vdW-DF-C09 predicts that AlPSe₄ (I4̄) has a mean atomic volume of 25.4 Å³ per atom. In experiments on KF (Fm-3m), the volume is 19.11 Å³/atom (diffraction). DFT (PBEsol) gives carobbiite (KF) a mean atomic volume of 18.5 Å³ per atom. As measured, unstrained InP (F-43m) has a volume of 25.27 Å³/atom (diffraction). DFT (PBEsol) predicts that zinc-blende InP (F-43m) (-0.5% uniaxial strain along [111]) has a mean atomic volume of 25.3 Å³ per atom. DFT (r2SCAN) gives Al₃P₂As (I4̄m2) a mean atomic volume of 21.2 Å³ per atom. DFT (r2SCAN) predicts that Sr2FeTiO6 (P4/mbm) has a mean atomic volume of 11.6 Å³ per atom. PET-OMAD-S (machine-learned potential) gives CuAu-ordered Ga₀.₅Al₀.₅N a mean atomic volume of 10.9 Å³ per atom. DFT (r2SCAN) gives Sr4NiCo2O9 (C2/m) a mean atomic volume of 12.7 Å³ per atom. In the lab, TbBi (Fm-3m) shows a volume of 30.96 Å³/atom (diffraction). r2SCAN+rVV10 predicts that NaCl-type TbBi has a mean atomic volume of 31.2 Å³ per atom. PET-OMat-S (machine-learned potential) gives ordered Li₂Se₀.₇₅S₀.₂₅ (Pm3̄m) a mean atomic volume of 17.4 Å³ per atom. DFT (r2SCAN) gives K₂HfCl₆ (P321) a mean atomic volume of 33.7 Å³ per atom. DFT (PBE) predicts that CoBe₄Al (F4̄3m) has a mean atomic volume of 8.8 Å³ per atom. DFT (PBEsol) gives ZrScNi₄Si₄ (Cmmm) a mean atomic volume of 13.5 Å³ per atom. In the lab, Na3Fe2(PO4)3 (C2/c) shows a volume of 11.75 Å³/atom (diffraction). DFT (r2SCAN) gives Na3Fe2(PO4)3 (C2/c) a mean atomic volume of 11.9 Å³ per atom. DFT (PBE) gives Pt₅Rh₃ (I4/mmm) a mean atomic volume of 15.0 Å³ per atom. DFT (r2SCAN) predicts that Nb₂Mn₃Si (P6₃/mmc) has a mean atomic volume of 13.7 Å³ per atom. DFT (r2SCAN) gives K2MgPd2 (P-1) a mean atomic volume of 40.1 Å³ per atom. DFT (r2SCAN) gives Cd₂ZnSeTe₂ (Imm2) a mean atomic volume of 30.7 Å³ per atom. r2SCAN+rVV10 gives HfTeSe (Cm) a mean atomic volume of 28.5 Å³ per atom. Experimentally, YAu2In (Fm-3m) has a volume of 20.58 Å³/atom (diffraction). DFT (r2SCAN) predicts that Heusler YAu2In (Fm-3m) has a mean atomic volume of 21.0 Å³ per atom. EAM (force field) gives NiAg₃Cu₄ (Cm) a mean atomic volume of 14.1 Å³ per atom. DFT (r2SCAN) predicts that TiRhAl2 (P-6m2) has a mean atomic volume of 15.2 Å³ per atom. In experiments on AgIO3 (Pca21), the volume is 15.94 Å³/atom (diffraction). r2SCAN+D4 gives AgIO3 (Pbca) a mean atomic volume of 14.8 Å³ per atom. r2SCAN+rVV10 gives Na4PtH4 (I4/m) a mean atomic volume of 14.2 Å³ per atom. In the lab, RbCl (Fm-3m) at ambient pressure shows a volume of 35.63 Å³/atom (diffraction). DFT (PBEsol) predicts that rock-salt RbCl (Fm-3m) (at 0.5 GPa) has a mean atomic volume of 34.0 Å³ per atom.